We ran r2SCAN meta-GGA on GaRu3Mn2 in #65 and found that its quadrupole coupling size (Ga) is 8.45 MHz and its highest NQR line (Ga) is 4.37 MHz.
When ZrCaO3 in #62 is calculated with r2SCAN meta-GGA, the quadrupole coupling size (Zr) is 21.6 MHz and the highest NQR line (Zr) is 6.20 MHz.
We ran r2SCAN meta-GGA on SrSm2Al2O7 in I4/mmm and found that its quadrupole coupling size (Al) is 5.71 MHz and its highest NQR line (Al) is 1.71 MHz.
When Al3GaZn3 in #176 is calculated with r2SCAN meta-GGA, the quadrupole coupling size (Ga) is 1.01 MHz, the highest NQR line (Ga) is 0.504 MHz, the field gradient Vzz (Al) is 0.48 ×10²¹ V/m², the field gradient's asymmetry (Al) is 0.93, the quadrupole coupling size (Al) is 1.70 MHz and the highest NQR line (Al) is 0.455 MHz.
We ran r2SCAN meta-GGA on ZnCu2Ti3 in #10 and found that its quadrupole coupling size (Zn) is 11.6 MHz and its highest NQR line (Zn) is 3.12 MHz.
We ran r2SCAN meta-GGA on GaSrPO in #186 and found that its quadrupole coupling size (O) is 3.91 MHz and its highest NQR line (O) is 1.17 MHz.
We ran r²SCAN+rVV10 on Na2TaCl6 in P21/c and found that its quadrupole coupling size (Ta) is 1758 MHz and its highest NQR line (Ta) is 372 MHz.
When OsLuBa2O6 in #225 is calculated with r2SCAN meta-GGA, the quadrupole coupling size (Lu) is 49.4 MHz, the highest NQR line (Lu) is 10.6 MHz, the field gradient Vzz (O) is 5.53 ×10²¹ V/m², the field gradient's asymmetry (O) is 0.04, the quadrupole coupling size (O) is 3.42 MHz and the highest NQR line (O) is 1.03 MHz.
We ran r2SCAN meta-GGA on RuKF6 in #166 and found that its quadrupole coupling size (Ru) is 7.30 MHz, its highest NQR line (Ru) is 2.19 MHz, its field gradient Vzz (F) is 13.7 ×10²¹ V/m² and its field gradient's asymmetry (F) is 0.10.
When Hf3CuZn2 in P4/mmm is calculated with r2SCAN meta-GGA, the quadrupole coupling size (Zn) is 0.421 MHz and the highest NQR line (Zn) is 0.126 MHz.
When In3Rh2RuMg3 in #189 is calculated with r2SCAN meta-GGA, the quadrupole coupling size (Ru) is 55.0 MHz, the highest NQR line (Ru) is 16.5 MHz, the field gradient Vzz (Rh) is -0.40 ×10²¹ V/m², the field gradient's asymmetry (Rh) is 0.00, the field gradient Vzz (In) is -13.1 ×10²¹ V/m² and the field gradient's asymmetry (In) is 0.70.
When CuPd14Sc in #123 is calculated with r2SCAN meta-GGA, the quadrupole coupling size (Cu) is 3.41 MHz and the highest NQR line (Cu) is 1.70 MHz.
We ran r2SCAN meta-GGA on Pd6Sr2Ge in #164 and found that its quadrupole coupling size (Pd) is 140 MHz, its highest NQR line (Pd) is 41.7 MHz, its field gradient Vzz (Ge) is -7.56 ×10²¹ V/m², its field gradient's asymmetry (Ge) is 0.00, its quadrupole coupling size (Ge) is 35.8 MHz and its highest NQR line (Ge) is 5.97 MHz.
We ran r2SCAN meta-GGA on D019 AlNi3 and found that its quadrupole coupling size (Al) is 1.05 MHz and its highest NQR line (Al) is 0.307 MHz.
When Ga3InIr4Sr2 in #115 is calculated with r2SCAN meta-GGA, the quadrupole coupling size (In) is 27.9 MHz and the highest NQR line (In) is 4.64 MHz.
We ran r2SCAN meta-GGA on LuRuH4 in Ama2 and found that its quadrupole coupling size (Ru) is 28.0 MHz and its highest NQR line (Ru) is 8.38 MHz.
When AlZnCu2 in #123 is calculated with r2SCAN meta-GGA, the quadrupole coupling size (Zn) is 0.121 MHz, the highest NQR line (Zn) is 0.036 MHz, the field gradient Vzz (Al) is -0.19 ×10²¹ V/m², the field gradient's asymmetry (Al) is 0.00, the quadrupole coupling size (Al) is 0.683 MHz and the highest NQR line (Al) is 0.205 MHz.
We ran r²SCAN+rVV10 on HfSc2Te4 in #12 and found that its quadrupole coupling size (Hf) is 1507 MHz and its highest NQR line (Hf) is 299 MHz.
We ran r²SCAN+U on MnBiCa2O6 in #36 and found that its quadrupole coupling size (Bi) is 328 MHz, its highest NQR line (Bi) is 54.5 MHz, its field gradient Vzz (Mn) is -1.13 ×10²¹ V/m², its field gradient's asymmetry (Mn) is 0.19, its quadrupole coupling size (Mn) is 9.02 MHz and its highest NQR line (Mn) is 2.68 MHz.
When CeCaLi2Br8 in #2 is calculated with r²SCAN+rVV10, the quadrupole coupling size (Ca) is 2.02 MHz, the highest NQR line (Ca) is 0.411 MHz, the field gradient Vzz (Ce) is 8.56 ×10²¹ V/m² and the field gradient's asymmetry (Ce) is 0.55.
When Sn4Ni8MgSr in #97 is calculated with r2SCAN meta-GGA, the quadrupole coupling size (Mg) is 11.6 MHz, the highest NQR line (Mg) is 3.49 MHz, the field gradient Vzz (Ni) is -2.62 ×10²¹ V/m², the field gradient's asymmetry (Ni) is 0.74, the quadrupole coupling size (Ni) is 10.2 MHz and the highest NQR line (Ni) is 5.57 MHz.
When In3Zn2Sc3 in #189 is calculated with r2SCAN meta-GGA, the quadrupole coupling size (Zn) is 5.08 MHz, the highest NQR line (Zn) is 1.52 MHz, the field gradient Vzz (In) is -7.60 ×10²¹ V/m², the field gradient's asymmetry (In) is 0.19, the quadrupole coupling size (In) is 142 MHz and the highest NQR line (In) is 23.6 MHz.
When GaScTl2Cl6 in #148 is calculated with r²SCAN+rVV10, the quadrupole coupling size (Cl) is 9.50 MHz and the highest NQR line (Cl) is 4.76 MHz.
We ran r2SCAN meta-GGA on Hf4CuZn in P4/mmm and found that its quadrupole coupling size (Zn) is 4.91 MHz and its highest NQR line (Zn) is 1.47 MHz.
We ran r2SCAN meta-GGA on Cu2Pt8Ti in #12 and found that its quadrupole coupling size (Cu) is 4.36 MHz and its highest NQR line (Cu) is 2.48 MHz.
We ran r²SCAN+rVV10 on Sn2Cd2Sb3As in #5 and found that its quadrupole coupling size (As) is 110 MHz and its highest NQR line (As) is 59.6 MHz.
When Cs2RuNO5C2Cl3 in #2 is calculated with r2SCAN meta-GGA, the quadrupole coupling size (N) is 1.35 MHz and the highest NQR line (N) is 1.06 MHz.
We ran r²SCAN+U+rVV10 on VRuCl6 in #157 and found that its quadrupole coupling size (V) is 5.39 MHz and its highest NQR line (V) is 1.15 MHz.
We ran r2SCAN meta-GGA on BaCrO4 in P21/c and found that its quadrupole coupling size (Cr) is 5.48 MHz and its highest NQR line (Cr) is 3.01 MHz. In experiments on BaCrO4 (Pnma), the quadrupole coupling is 4.9 MHz (for Cr, for ⁵³Cr, at room temperature, by nuclear magnetic resonance, on a powder).
We ran r2SCAN meta-GGA on Cr2ScRbO8 in #12 and found that its quadrupole coupling size (Sc) is 3.45 MHz, its highest NQR line (Sc) is 0.739 MHz, its field gradient Vzz (Cr) is -0.66 ×10²¹ V/m², its field gradient's asymmetry (Cr) is 0.61, its quadrupole coupling size (Cr) is 2.40 MHz and its highest NQR line (Cr) is 1.27 MHz.
When AlYLa2O in #123 is calculated with r2SCAN meta-GGA, the quadrupole coupling size (O) is 0.247 MHz and the highest NQR line (O) is 0.074 MHz.
We ran r²SCAN+U on TiFeZnLaO6 in #7 and found that its quadrupole coupling size (Ti) is 29.0 MHz and its highest NQR line (Ti) is 5.89 MHz.